Calculated properties

monoclinic gadolinium cobalt nickel silicide GdCo2Ni4Si4 (space group C2/m) by r²SCAN => energy of formation -0.45 eV/atom
LuAgS2 (space group I41md) by HSE => energy of formation -1.46 eV/atom
cubic As1 In4 P3 (space group P-43m) by DFT-LDA => energy of formation -0.21 eV/atom
hexagonal scandium gold silicide ScAuSi (space group P-6m2) by r²SCAN => energy of formation -0.81 eV/atom
trigonal I2 La2 Sb1 (space group P-3m1) by vdW-DF-cx => energy of formation -1.42 eV/atom
SiSeS (space group I212121) by r2SCAN+rVV10 => energy of formation -0.62 eV/atom
rhombohedral P2 Ra2 S6 (space group R-3m) by r2SCAN+rVV10 => energy of formation -1.36 eV/atom
Na5P3O10 (space group C2/c) by r²SCAN => energy of formation -2.41 eV/atom; vs lab value: formation enthalpy = -1054 kcal/mol (form II, 298 K)
CsCu3Se2 (space group P-3m1) by r²SCAN => energy of formation -0.52 eV/atom
Tl5VF8 (space group R-3m) by PBE+U => energy of formation -2.35 eV/atom
hexagonal As2 Fe3 Si1 Ti3 (space group P-62m) by r²SCAN => energy of formation -0.71 eV/atom
orthorhombic intermetallic BaZn2 (space group Imma) by r²SCAN => energy of formation -0.20 eV/atom
hexagonal intermetallic Zr5Sn3 (space group P63/mcm) by r²SCAN => energy of formation -0.63 eV/atom; vs lab value: formation enthalpy = -569.6 kJ/mol (direct synthesis calorimetry)
orthorhombic lanthanum gold germanide La3Au4Ge4 (space group Immm) by r²SCAN => energy of formation -0.83 eV/atom
NiCuAl2 (space group Fm-3m) by r²SCAN => energy of formation -0.47 eV/atom
tetragonal lithium ruthenium silicide LiRu2Si2 (space group I4/mmm) by r²SCAN => energy of formation -0.42 eV/atom
triclinic K2 Ni1 Se4 Si1 (space group P1) by r2SCAN+rVV10 => energy of formation -0.80 eV/atom
tetragonal yttrium gold antimonide Y5Au2Sb (space group I4/mcm) by GGA-PBE => energy of formation -0.80 eV/atom
AgMnTe2 (space group Pna21) by r²SCAN => energy of formation -0.26 eV/atom
cubic intermetallic LuTl3 (space group Pm-3m) by r²SCAN => energy of formation -0.17 eV/atom
monoclinic Au1 Sb1 Te1 (space group C2/m) by r2SCAN+D4 => energy of formation -0.10 eV/atom
NbTaRuC (space group P-6m2) by PET-MAD-S 1.6 (machine-learned potential) => energy of formation -0.48 eV/atom
monoclinic lithium tin sulfide LiSn2S4 (space group C2/m) by r²SCAN => energy of formation -0.65 eV/atom
gallium monoarsenide (GaAs) by r²SCAN => energy of formation -0.45 eV/atom; vs lab value: formation enthalpy = -71 kJ/mol (298 K)
β-nickel(III) oxide hydroxide by r²SCAN => energy of formation -1.06 eV/atom; vs lab value: NiO(OH) (phase not stated): formation enthalpy = -391.2 kJ/mol (298 K)
eta-Cu2In (space group P63/mmc) by r²SCAN => energy of formation 0.06 eV/atom; vs lab value: formation enthalpy = -24 kJ/mol (η)
rhombohedral magnesium iron oxide MgFeO3 (space group R3) by r2SCAN+U => energy of formation -1.98 eV/atom
rhombohedral vanadium zirconium carbide VZrC2 (space group R-3m) by GGA-PBE => energy of formation -0.61 eV/atom
trigonal Hf1 S2 Se2 Zr1 (space group P3m1) by r2SCAN+rVV10 => energy of formation -1.68 eV/atom
cubic vanadium(III) oxyfluoride (VOF) (space group P213) by r2SCAN+rVV10 => energy of formation -2.91 eV/atom
monoclinic barium calcium niobium oxide BaCaNb4O8 (space group P21/m) by r²SCAN => energy of formation -2.88 eV/atom
orthorhombic As1 Bi1 Ca1 Sr1 Zn1 (space group Pnma) by HSE => energy of formation -0.94 eV/atom